formula & symmetry & case & lab value & functional & remark & total magnetic moment per atom [μ_B/atom] \\
\hline
V$_{5}$S$_{4}$Se$_{6}$ & P3m1 & lattice fixed to that of Sn$_{5}$S$_{4}$Se$_{6}$ & - & r²SCAN+D3(BJ) & - & 0.38 \\
DyAgCu$_{4}$ & F$\bar{4}$3m & lattice fixed to that of UAgCu$_{4}$ & unstrained DyAgCu4 (AuBe5 type, F-43m): saturation moment per atom 1.47 μB (polycrystal, 4.2 K, extrapolated to infinite field, Faraday magnetization) & PBEsol & - & 0.81 \\
Na$_{4}$LiPa$_{3}$S$_{8}$ & R$\bar{3}$m & - & - & r2SCAN & - & 0.25 \\
Eu$_{2}$AmTaO$_{6}$ & P2$_{1}$/c & - & - & r2SCAN & - & 2.00 \\
NiSc6Se5 & C2/m & - & - & r2SCAN & - & 0.00 \\
Cu$_{2}$HfSe$_{3}$ & C2/m & - & - & r²SCAN+rVV10 & - & 0.00 \\
CuCr$_{2}$O$_{6}$ & P$\bar{1}$ & - & - & r²SCAN+U & - & 0.00 \\
FeCu$_{2}$In$_{4}$ & I4/mmm & - & - & LDA & not the ground state; doubtful: the run may have ended in a false, metastable or unconverged electronic or spin state & 0.00 \\
CoF2 & P42/mnm & - & - & MS2 & in its own antiferromagnetic order & 0.00 \\
HfRu$_{5}$Cu$_{2}$ & P$\bar{6}$m2 & - & - & r2SCAN & the magnetic order is undecided & 0.00 \\
PdNi3 & I4/mmm & - & Ni0.75Pd0.25 (alloy, Fm-3m): saturation moment per atom 0.59 μB & PBEsol+SOC & - & 0.59 \\
Li7BiS2 & I41/amd & - & - & r²SCAN+rVV10 & - & 0.00 \\
FeCo$_{2}$Ni$_{9}$ & P4/mmm & - & - & optPBE-vdW & - & 0.95 \\
Rb2FePu3O12 & C2/m & - & - & r²SCAN+U & - & 0.56 \\
Ba6WO6F6 & R-3 & - & - & r²SCAN+rVV10 & - & 0.00 \\
Bi$_{4}$O$_{7}$ & P$\bar{1}$ & - & - & r2SCAN & - & 0.00 \\
Al$_{8}$SnO$_{14}$ & C2/m & - & - & r2SCAN & - & 0.00 \\
CaPr$_{2}$YZn$_{2}$ & P2$_{1}$/m & - & - & r2SCAN & 4f moments left out & 0.00 \\
Ta$_{2}$Fe & I4/mcm & - & - & PBEsol & - & 0.00 \\
Ba3GaN3H2 & P21 & - & - & r2SCAN & - & 0.00 \\
Sr$_{23}$CoNb$_{4}$O$_{32}$ & Cm & - & - & r2SCAN & the magnetic order is undecided & 0.00 \\
Ga$_{2}$Ge$_{7}$ & Pmma & - & - & PBEsol & - & 0.00 \\
La$_{5}$Y$_{2}$Mg & Fmm2 & - & - & r2SCAN & - & 0.09 \\
SrZnO$_{2}$ & P3m1 & - & - & r2SCAN & - & 0.00 \\